Cu5MnSb [P4/mmm, No. 123] / DFT (PBEsol) / density of states within about 0.2 eV of the Fermi level: 0.466 states/eV per atom / spin polarisation near the Fermi level: -23.07 % / largest spin moment on one atom: 3.540 μB / magnetocrystalline anisotropy per volume (positive for an easy axis): 0.142 MJ/m³ / orbital moment of the most magnetic element: 0.006 μB
AsPtV6 [Pm-3, No. 200] / r2SCAN + SOC / orbital moments (spins along a, V): -0.002 μB / orbital moments (spins along b, V): -0.006 μB
C8O4S2 [Pca2_1, No. 29] / mBJ / hole mass (harmonic mean over directions): 3.295 m_e
F6MgSi [R-3, No. 148] / DFT (r2SCAN) / gap slope with pressure: 188 meV/GPa / calculated gap slope with log volume: -5.26 eV / calculated least direct gap slope with log volume: -5.26 eV / hydrostatic bulk modulus: 28.0 GPa
C6H5N3O4 [P-1] / r2SCAN+rVV10 / energy above hull: 564 meV/atom / cohesive energy: 4.75 eV/atom / density: 1.75 g/cm³
Cd2P3SbSn2 [C2, No. 5], n-type conduction / r2SCAN + SOC (remark: The undoped crystal's own electrons and holes change the coefficient by 10 μV/K or more up to 10¹⁸ per cm³ at 900 K, and the second set's often at heavier doping and lower temperature too. Those values hang on the gap, and on giving electrons and holes the same relaxation time. r2SCAN usually makes a gap too narrow. HSE06 gives these bands a gap of 0.79 eV) / Seebeck coefficient at 300 K (doping 1e+18 per cm³): -144 μV/K / Seebeck coefficient at 300 K (doping 1e+19 per cm³): -48 μV/K
Bi2O5S [Cm, No. 8], at 5 GPa / hybrid DFT (HSE06) / calculated band gap: 3.13 eV
Ba6Cu9O20Y3 [P-1, No. 2] / DFT (r2SCAN) / states at the Fermi level: 0.14 per eV per atom
Zr4Rh3Cu [Pmmm] / DFT (r2SCAN) / resistivity times mean free path along worst axis: 14.0 ×10⁻¹⁶ Ω m²
PbZrCl6 [C2/m] / r2SCAN+rVV10 / hole density of states mass: 2.1 m_e / effective density of valence states at 300 K: 7.5e+19 per cm³ / distance to the next valence band: 0.40 eV
Heusler Co2ScSn / DFT (r2SCAN) / formation energy: -0.36 eV per atom
B6CoSc2 [Pbam, No. 55] / DFT (r2SCAN) / plasma frequency: 2.26 eV / rms Fermi velocity: 2.72 ×10⁵ m/s / resistivity times mean free path: 29.0 ×10⁻¹⁶ Ω m² / lowest plasma frequency: 1.85 eV / highest plasma frequency: 2.84 eV / resistivity times mean free path along best axis: 19.6 ×10⁻¹⁶ Ω m²
Sr2LaNbO6 [C2/m] / revTPSS (remark: doubtful: it includes the strain energy of another functional's geometry) / formation energy: -2.95 eV per atom
Ca2PdF6 [P42/mnm] / DFT (r2SCAN) / electron density of states mass: 40 m_e / effective density of conduction states at 300 K: 6.2e+21 per cm³ / distance to the next conduction band of its spin: 0.00 eV / hole density of states mass: 33 m_e / effective density of valence states at 300 K: 4.7e+21 per cm³ / distance to the next valence band of its spin: 0.00 eV
In2Se3TeZn [P1, No. 1], substitutional Ni on the Zn site (Ni_Zn), at the allowed chemical potentials that minimize its formation energy / r2SCAN+rVV10 with HSE06 band edges / formation energy with Fermi level in mid gap: 0.59 eV
TaS2 [R-3m] / r2SCAN+rVV10 / interband ε2 (0.5 eV): 0.23 / interband ε2 (0.75 eV): 0.58 / interband ε2 (1 eV): 3.3 / interband ε2 (1.25 eV): 9.4 / interband ε2 (1.5 eV): 8.7 / interband ε2 (2 eV): 7.2
PdOsS3 [P2/m] / r2SCAN+rVV10 / magnetic moment: 0.00 μB per atom
I-4 Ni3P(110) on P42/mnm MgSb2O6(100) / r2SCAN+rVV10 / shortest distance across: 1.84 Å / interface dipole: -1.89 eV
Cu2Ga2SSe3 [C2, No. 5] / DD-RSH-CAM with spin-orbit coupling / calculated band gap: 2.08 eV; vs experiment: CuGaS0.5Se1.5 (alloy, I-42d): band gap = 1.87 eV (experimental value quoted from Samanta)
Cu3Te8V4 [R3m, No. 160] / DFT (r2SCAN) / formation energy: -0.39 eV per atom
O4PbZr [I4_1md, No. 109] / DFT (r2SCAN) / powder d: 1.56 pm/V / largest d with pump and harmonic polarised alike: 2.43 pm/V / Miller ratio: 0.018 pm/V
ZrO2 [Pca21], S on O's site, site 4a at 0.13 0.43 0.36 / hybrid DFT (HSE06) / transition level above valence band (+4/+2): 1.53 eV / transition level below conduction band (+4/+2): 3.98 eV / transition level above valence band (+2/0): 2.01 eV / transition level below conduction band (+2/0): 3.49 eV / transition level above valence band (0/-1): 5.20 eV / transition level below conduction band (0/-1): 0.30 eV
MgZr3 [P4/mmm, No. 123] / DFT (r2SCAN) / interband ε2 (0.5 eV): 58 / interband ε2 (0.75 eV): 47 / interband ε2 (1 eV): 48 / interband ε2 (1.25 eV): 39 / interband ε2 (1.5 eV): 33 / interband ε2 (2 eV): 21
C6Hf5Nb (10-1) [C2/m, No. 12], top layer C6Hf5Nb, then C6Hf5Nb / DFT (r2SCAN) / outer atoms move out from slab middle (C): 0.00 Å / outer atoms move out from slab middle (Hf): -0.08 Å / outer atoms move out from slab middle (Nb): -0.19 Å
Ag3Cl2F6Os [C2/m, No. 12] / DFT (r2SCAN) / sizes of spin moments (with spin-orbit coupling, Os): 1.32 μB
O4SiZn2-II / hybrid DFT (HSE06) / calculated band gap: 4.66 eV; vs experiment: O4SiZn2 (willemite, R-3): band gap = 5.4 eV
BeS [R3m] / DFT (r2SCAN) (remark: signs depend on the cell's orientation) / Pockels coefficient (r22): 0.17 pm/V / Pockels coefficient (r51): -0.15 pm/V
CrS8Sc6 [I4/mmm, No. 139] / hybrid DFT (HSE06) / calculated band gap: 0.00 eV
Zr5Al3N [P63/mcm] / DFT (r2SCAN) / rms displacement along one axis at 298 K (Zr): 0.083 Å / rms displacement along one axis at 298 K (Al): 0.105 Å / rms displacement along one axis at 298 K (N): 0.074 Å
SnSr2 [Pnma, No. 62], substitutional N on the Sn site (N_Sn) / DD-RSH-CAM / transition level above valence band (+1/0): 0.34 eV / transition level below conduction band (+1/0): 0.21 eV
BGeNdO5 [P2_1/c, No. 14] / hybrid DFT (HSE06) (remark: 4f levels left out) / calculated least direct gap: 6.26 eV
EuH3O3 [P6_3/m, No. 176] / DFT (r2SCAN) / volume: 9.1 Å³ per atom